Calculated properties

According to DFT (r2SCAN), Ca5Ag6In in #71 has a bare conduction-electron plasma energy Ep of 4.15 eV, a minimum unscreened plasma energy over polarizations of 3.79 eV, a lowest plasmon energy of 10.44 eV, a −Re(ε)/Im(ε) at a wavelength of 633 nm of 1.3, an absorptance averaged over the solar spectrum in the opaque limit of 25 % and a visible light transmission (VLT) through a 10 nm film of 43 %.
According to optB86b-vdW, sodium (Na) in #229 has a rigidity modulus μ of the isotropic aggregate of 2.57 GPa, an E_iso of 6.95 GPa, an isotropic Poisson's ratio of 0.353, a second-order elastic constant C11 of 8.6 GPa, a second-order elastic constant C12 of 7.5 GPa and a second-order elastic constant C13 of 7.5 GPa. Experimentally, it has a shear modulus of 1.7 GPa (295 K, acoustic), a Young's modulus of 6.8 GPa (bcc, 298 K), a Poisson's ratio of 0.34 (bcc, 298 K, annealed), a C11 of 7.4 GPa (single crystal, 293 K) and a C12 of 6.3 GPa (cubic, single crystal, 298 K, adiabatic).
At the DFT (r2SCAN) level, CaB2C in #135 shows a L* value of 58, a redness (a*) of 2, a CIELAB yellow-blue coordinate b* of 2 and a C* of 3.
According to hybrid DFT (HSE06), the hydrogen interstitial next to a hafnium substitutional on silicon in quartz (silica) in #154 has a pairing energy (Hf_Si^{0} + H_i^{+} -> (Hf_Si-H_i)^{+}, positive means attraction) of 0.27 eV and a pairing energy (Hf_Si^{0} + H_i^{-} -> (Hf_Si-H_i)^{-}, positive means attraction) of 0.78 eV.
At the DFT (r2SCAN) level, ScPtIn4 in #63 shows an E_form of -0.48 eV per atom.
At the r2SCAN+D4 level, GeSb6Te2 in #164 shows a crystallographic density Dx of 6.67 g/cm^3, a ΔE vs. competing phases of 65 meV atom⁻¹ and a D(EF) of 0.67 per eV per atom.
According to PBE0, a boron-site vacancy next to an aluminum substitutional on boron in h-boron nitride in #194 (remark: Al_B–v_B(-2) has rearranged away from the named sites; v_B can rearrange into a lower defect) has a pairing energy (Al_B^{0} + V_B^{2-} -> (Al_B-V_B)^{2-}, positive means attraction) of 2.19 eV.
According to DFT (r2SCAN), CuMg30AlO32 in #123 has a cell volume per atom of 9.3 Å³ per atom.
At the DFT (r2SCAN) level, the (100) surface of LaEr3S6 in #11 (top layer S, then Er and S and, on the other side, top layer S, then Er, S and S) shows an averaged surface energy E_surf of 0.83 J m-2 and a tensile surface stress averaged over both faces and all in-plane directions of 0.0 N/m.
According to r2SCAN+rVV10, LiGa(NH2)4 in #14 has a B0 of 19 GPa.
At the hybrid DFT (HSE06) level, BeB2Se4 in #82 shows a computed bandgap energy of 2.82 eV.
According to r2SCAN+rVV10, C5H5BF3NO in #2 has a number of 2p electrons per oxygen atom in filled states of 4.6, an oxygen 2p band centre (filled states only, valence band top at zero) of -5.03 eV, a number of 2p electrons per nitrogen atom in filled states of 3.6, a nitrogen 2p band centre (filled states only, valence band top at zero) of -6.04 eV, a number of 2p electrons per fluorine atom in filled states of 5.6 and a fluorine 2p band centre (filled states only, valence band top at zero) of -4.48 eV.
According to DFT (r2SCAN), La2Fe3CoSi4 in #115 has a cell volume per atom of 16.9 Å³ per atom.
At the DFT (r2SCAN) level, EuAg2Al3 in #191 shows a Eu 5d projected DOS at the Fermi level (states/eV per Eu atom) of 0.41, a Eu 4f projected DOS at the Fermi level (states/eV per Eu atom) of 0.85, an Ag 4d projected DOS at the Fermi level (states/eV per Ag atom) of 0.045 and an Al 3p projected DOS at the Fermi level (states/eV per Al atom) of 0.26.
According to r2SCAN + SOC, positive charge carriers (holes) in tetragonal niobium oxyphosphate has a maximum PF/τ at room temperature of 28 ×10¹⁰ W/(m K² s), a maximum PF/τ at 600 K of 47 ×10¹⁰ W/(m K² s) and a maximum PF/τ at 900 K of 56 ×10¹⁰ W/(m K² s).
At the DFT (r2SCAN) level, NaLi3Be2S4 in #8 (at p = 8 GPa) (remark: without LO-TO splitting) shows a highest Γ-point phonon frequency of 664 cm⁻¹.